Simulation summary

r2SCAN + spin-orbit coupling gives K2ZrGe2O6 [C2/m] a spin splitting of the valence band of 0.00 meV, a valence-band spin-splitting constant of 0.00 eV Å, a conduction-band spin splitting of 0.00 meV and a spin-splitting coefficient αCB of 0.00 eV Å.
r²SCAN predicts that Pd4InBi [C2/m] has an interband contribution to ε2 at 3 eV of 8.8 and an interband contribution to ε2 at 5 eV of 7.4.
DFT-LDA gives NiMoF6 [R-3] (remark: doubtful: it relaxed to a cell whose proportions differ from the given one's by over 8%) a lowest zone-center optical phonon frequency (negative if imaginary) of 156.6 1/cm.
r2SCAN+U gives CoV3O8 [P1] an electron occupation of the 3d subshell per cobalt atom of 7.1, a mean energy of the filled cobalt 3d states measured from the valence band edge of -3.73 eV, an electron occupation of the 3d subshell per vanadium atom of 2.9, a mean energy of the filled vanadium 3d states measured from the valence band edge of -5.01 eV, an electron occupation of the 2p subshell per oxygen atom of 4.8 and a mean energy of the filled oxygen 2p states measured from the valence band edge of -4.36 eV.
r²SCAN predicts that La2RhIrGa [P4/nmm] (remark: metallic, and in good metals electrons carry most of the heat) has a Pugh's ratio B/G of 2.46, a compressional wave velocity of 3.73 km/s, a sound velocity vT (shear mode) of 1.92 km/s, a mean acoustic wave velocity of 2.15 km/s, a Debye temperature θD of 221 K and a minimum phonon thermal conductivity of 0.50 W/m-K.
r²SCAN gives lithium disilicate [Ccc2] an electron Fröhlich coupling constant of 1.91, a conduction-band polaron binding energy of 191 meV, an effective mass of the electron polaron of 0.81 m_0 and an effective LO phonon energy ħω_LO of 97 meV.
r2SCAN+rVV10 with HSE06 band edges gives a GeS(001)/Bi4Ge3O12(100) junction a valence band offset Ev(GeS) − Ev(Bi4Ge3O12) of 2.84 eV.
r²SCAN predicts that La5Sn3C [P63/mcm] has a ΔEf of -0.75 eV atom⁻¹.
r2SCAN with HSE06 band edges gives antisite Se on the Hg sublattice in HgRh2Se4 [Fd-3m] (growth conditions most conducive to defect formation) (remark: further charges may be stable) a formation energy (charge +2, Fermi level at VBM) of 1.16 eV and a formation energy (charge 0, Fermi level at VBM) of 1.38 eV.
GGA-PBEsol gives Si5Ge3Sn2 [Cm] a ΔEf of 0.06 eV atom⁻¹.
r2SCAN+U predicts that Ca2BiFeO6 [C2/m] has a magnitude of e²qQ/h at the Bi site of 43.3 MHz, a highest Bi NQR frequency of 6.83 MHz, a principal EFG component Vzz at the Fe site of 1.64 ×10²¹ V/m² and a Fe-site field-gradient asymmetry parameter of 0.56.
As measured, HfCo (Pm-3m) has a formation enthalpy of -85.7 kJ/mol (by direct synthesis calorimetry). HSEsol gives B2 HfCo [Pm-3m] a ΔEf of -0.49 eV atom⁻¹.
r2SCAN+rVV10 with HSE06 band edges gives a MgF2(101)/InGaN2(110) [wurtzite (10-10)] junction a valence band offset Ev(MgF2) − Ev(InGaN2) of -4.61 eV and a conduction band offset Ec(MgF2) − Ec(InGaN2) of 3.43 eV.
PBEsol+SOC predicts that BaMn2PbGe [Cmcm] (remark: not the ground state) has a near-Fermi-level density of states (DOS, window half-width ≈ 0.4 eV) of 0.809 states/eV per atom, a largest on-site spin moment of 3.317 Bohr magnetons and a magnitude of the largest atomic orbital magnetic moment of 0.046 Bohr magnetons.
r²SCAN gives LiAgBaF6 [P312] a minimum lithium–fluorine bond distance d_min of 2.04 Å, a minimum silver–fluorine bond distance d_min of 2.07 Å and a minimum barium–fluorine bond distance d_min of 2.60 Å.
r²SCAN predicts that W3Mo [P4/mmm] has a principal EFG component Vzz at the Mo site of 0.28 ×10²¹ V/m², a Mo-site field-gradient asymmetry parameter of 0.00, a magnitude of e²qQ/h at the Mo site of 0.148 MHz and a highest Mo NQR frequency of 0.044 MHz.